Computed values

r²SCAN predicts that NbRh on SiGe(110) has an interface energy of 0.07 J/m².

r²SCAN gives orthorhombic Ca5BC4Cl3 (Cmcm) an electron mass (along c) of 0.42 m_e, an electron mass (along a) of 0.88 m_e and an electron mass (along b) of 11 m_e.

r2SCAN+rVV10 gives monoclinic In-Ga-Bi compound In3Ga2Bi4 (C2/m) a width of hyperbolic range of 0.00 eV and a mean interband ε2 from 800 to 2500 nm of 72.

vdW-DF-cx gives trigonal potassium copper iridium hydride (K2CuIrH6) (P-3m1) (biaxial ε∥ = +0.5%, (0001) plane) a volume of 13.9 Å³ per atom.

r²SCAN predicts that tetragonal Sr2AgCuSe2F2 (P-4m2) has an energy above hull of 29 meV/atom, a cohesive energy of 4.38 eV/atom and a density of 5.86 g/cm³.

r2SCAN+rVV10 on a learned potential's paths predicts that vacancy-mediated potassium self-diffusion in orthorhombic potassium gold antimonide (K2AuSb) (Cmcm) (ion charge: 1, path: the easiest that leads in all three directions) has a migration barrier in all three directions of 0.24 eV.

r2SCAN+rVV10 with HSE06 band edges predicts that RbTmS2 (0001) covered by BAs (111)B (remark: 4f levels left out) has a valence offset (film less substrate) of 0.462 eV and a conduction offset (film less substrate) of -0.967 eV.

HSE06+D3 predicts that tetragonal carbon dioxide (P42/mnm) has a calculated smallest direct gap of 8.741 eV, a hole mass (harmonic mean over directions) of 3.437 m_e and a median energy of the optical transitions of 11.38 eV.

r2SCAN+rVV10 and r2SCAN gives monoclinic Sn2SiS4 (P21/c) a strongest infrared line of 494 cm-1, a strongest infrared line's intensity of 820 km/mol, a total infrared intensity of 3694 km/mol and a highest polar longitudinal frequency of 561 cm-1.

r²SCAN gives TiNiGe half-Heusler a r2SCAN gap without the coupling of 0.75 eV.

r²SCAN predicts that Mn2N3 (Pbca) has a largest atomic moment of 1.56 μB, a magnetisation of 0.00 T, a size of the spin polarisation at Fermi level of 0.00 % and a lead of parallel spins over the best other order of -10.6 meV per magnetic atom.

r²SCAN predicts that the (101) face of orthorhombic hafnium nickel boride (HfNiB2) (Cmcm) (spin-unpolarized) has a work function of 4.06 eV.

HSE06 gives tetragonal DyBiO2Cl2 (P4mm) a density of 7.40 g/cm³ and an energy above competing phases of 16 meV/atom.

r²SCAN predicts that Cu4ZrS4 (I-42m) has an elastic constant (C11) of 131 GPa, an elastic constant (C12) of 50.7 GPa, an elastic constant (C13) of 62.1 GPa, an elastic constant (C33) of 111 GPa, an elastic constant (C44) of 34.1 GPa and an elastic constant (C66) of 46.9 GPa.

a hybrid's calculation of manganese's light (HSE06 ΔSCF on r2SCAN+U's structure, scaled to measurement) predicts that LiCaAlF6 (P-31c) has an energy of Mn²⁺'s emission of 2.455 eV.

r2SCAN+rVV10 predicts that orthorhombic SrSnOTe (Pnma) (temp. 600 K) has a frequency below which heat is carried (50%) of 30 cm-1 and a frequency below which heat is carried (90%) of 122 cm-1.